Computed values

Ba$_2$AuInO$_4$ in P4/mmm, Cd incorporated on the In sublattice, sublattice concentration 1/4 by HSE (remark: doubtful) -> theoretical maximum gap around the Fermi energy 1.920 eV, net spin magnetisation per cell 0.500 μB, max. atomic spin moment m$_s$ 0.083 μB
delafossite CuGaO$_2$, vanadium incorporated on the Ga sublattice, 25% V substitution by TASK (remark: doubtful) -> theoretical maximum gap around the Fermi energy 0.737 eV; vs lab value: undoped CuGaO2 (R-3m): band gap = 2.55 eV (powder, optical absorption)
AgTaCl$_6$ in R-3 by HSE -> theoretical maximum gap around the Fermi energy 3.128 eV, theoretical E$_{LUMO}$ − E$_{HOMO}$ 3.128 eV
AlN in R3m by HSE -> theoretical maximum gap around the Fermi energy 5.097 eV, theoretical E$_{LUMO}$ − E$_{HOMO}$ 5.097 eV; vs lab value: AlN (hexagonal): band gap = 6.2 eV (300 K, direct)
BeO in P63/m, neutral Be interstitial, 36-atom cell by DSH -> theoretical maximum gap around the Fermi energy 6.475 eV, theoretical E$_{LUMO}$ − E$_{HOMO}$ 6.475 eV; vs lab value: undoped BeO (wurtzite, P63mc): band gap = 10.6 eV
Pb$_2$AlTaO$_6$ in R-3 by DSH -> theoretical maximum gap around the Fermi energy 4.176 eV, theoretical E$_{LUMO}$ − E$_{HOMO}$ 4.176 eV
6H-ZnS, Mo incorporated on the Zn sublattice (site 1 of 3), sublattice concentration 1/18 by HSE -> theoretical maximum gap around the Fermi energy 1.674 eV, theoretical E$_{LUMO}$ − E$_{HOMO}$ 1.376 eV; vs lab value: undoped ZnS (6H, P63mc): band gap = 3.84 eV
YP$_5$ in P2$_1$/m, Sr incorporated on the Y sublattice, sublattice concentration 1/6 by HSE -> theoretical maximum gap around the Fermi energy 0.443 eV, theoretical E$_{LUMO}$ − E$_{HOMO}$ 0.000 eV
BiSeO in I4/mmm, F substituting for O, 1 in 10 by r²SCAN -> theoretical maximum gap around the Fermi energy 0.599 eV, theoretical E$_{LUMO}$ − E$_{HOMO}$ 0.000 eV
HgP$_2$ in P6$_3$/mmc, Ag incorporated on the Hg sublattice, 12.5% Ag substitution by HSE -> theoretical maximum gap around the Fermi energy 0.237 eV, theoretical E$_{LUMO}$ − E$_{HOMO}$ 0.000 eV
rutile SnO$_2$ by HSE -> theoretical maximum gap around the Fermi energy 2.795 eV, theoretical E$_{LUMO}$ − E$_{HOMO}$ 2.795 eV; vs lab value: band gap = 3.6 eV (tetragonal)
ordered Cd$_{0.5}$Zn$_{0.5}$Se$_{0.75}$Te$_{0.25}$ in C2, Bi incorporated on the Te sublattice, sublattice concentration 1/4 by GGA-PBEsol (remark: doubtful) -> theoretical maximum gap around the Fermi energy 0.240 eV
Ag$_3$MnP$_2$O$_8$ in P-1, neutral O-site vacancy (site 1 of 4), supercell of 42 atoms by r²SCAN -> theoretical maximum gap around the Fermi energy 0.636 eV, theoretical E$_{LUMO}$ − E$_{HOMO}$ 0.636 eV
VIn$_7$Se$_8$ in Pm, intermediate pair by r2SCAN0 -> theoretical maximum gap around the Fermi energy 1.724 eV, theoretical E$_{LUMO}$ − E$_{HOMO}$ 1.724 eV, net spin magnetisation per cell 4 μB, max. atomic spin moment m$_s$ 2.155 μB
SrMg$_5$Bi$_4$ in P-3m1, K incorporated on the Sr sublattice, sublattice concentration 1/4 by HSE (remark: doubtful: the k-mesh, or the interpolation on it, may be too coarse) -> theoretical maximum gap around the Fermi energy 0.508 eV
ordered In$_{0.125}$Ga$_{0.75}$Al$_{0.125}$N in P3m1, neutral interstitial N, supercell of 48 atoms by r2SCAN+D3(BJ)-ATM -> theoretical maximum gap around the Fermi energy 0.311 eV, theoretical E$_{LUMO}$ − E$_{HOMO}$ 0.311 eV
ordered MoS$_{1.75}$Te$_{0.25}$ in Cm, neutral S-site vacancy (site 6 of 7), supercell of 24 atoms by HSE06+D3(BJ) -> theoretical maximum gap around the Fermi energy 0.775 eV, theoretical E$_{LUMO}$ − E$_{HOMO}$ 0.775 eV
ordered FeTe$_{1.5}$Se$_{0.5}$ in Pm, neutral Se-site vacancy, supercell of 24 atoms by HSE -> theoretical maximum gap around the Fermi energy 1.142 eV, theoretical E$_{LUMO}$ − E$_{HOMO}$ 1.142 eV
scheelite-type CaMoO$_4$, Al incorporated on the Mo sublattice, 25% Al substitution by r²SCAN -> theoretical maximum gap around the Fermi energy 2.424 eV, theoretical E$_{LUMO}$ − E$_{HOMO}$ 0.330 eV; vs lab value: undoped CaMoO4 (tetragonal scheelite, I41/a): band gap = 4.5 eV (single crystal, optical absorption)
WZ InP, Sb incorporated on the P sublattice, sublattice concentration 1/18 by DD-PBE0 -> theoretical maximum gap around the Fermi energy 1.055 eV, theoretical E$_{LUMO}$ − E$_{HOMO}$ 1.055 eV; vs lab value: InP (P63mc): band gap = 1.42 eV (nanostructure, 300 K, photoluminescence)
Sb$_2$AsS$_2$ in C2/m, Ru incorporated on the S sublattice (3-fold site), sublattice concentration 1/12 by HSE -> theoretical maximum gap around the Fermi energy 0.528 eV, theoretical E$_{LUMO}$ − E$_{HOMO}$ 0.528 eV
corundum-type Ga$_2$O$_3$, As incorporated on the Ga sublattice, sublattice concentration 1/16 by GGA-PBEsol -> theoretical maximum gap around the Fermi energy 1.557 eV, theoretical E$_{LUMO}$ − E$_{HOMO}$ 1.557 eV; vs lab value: undoped Ga2O3 (α, corundum, R-3c): band gap = 5.1 eV
CuAlSe$_2$ in P4$_2$/m, neutral Se-site vacancy, supercell of 32 atoms by DD-RSH-CAM -> theoretical maximum gap around the Fermi energy 4.113 eV, theoretical E$_{LUMO}$ − E$_{HOMO}$ 4.113 eV; vs lab value: undoped CuAlSe2 (I-42d): band gap = 2.67 eV (direct)
FeC$_6$N$_6$H$_8$O$_2$ in C2/m, F incorporated on the O sublattice, sublattice concentration 1/4 by HISS (remark: doubtful) -> theoretical maximum gap around the Fermi energy 1.187 eV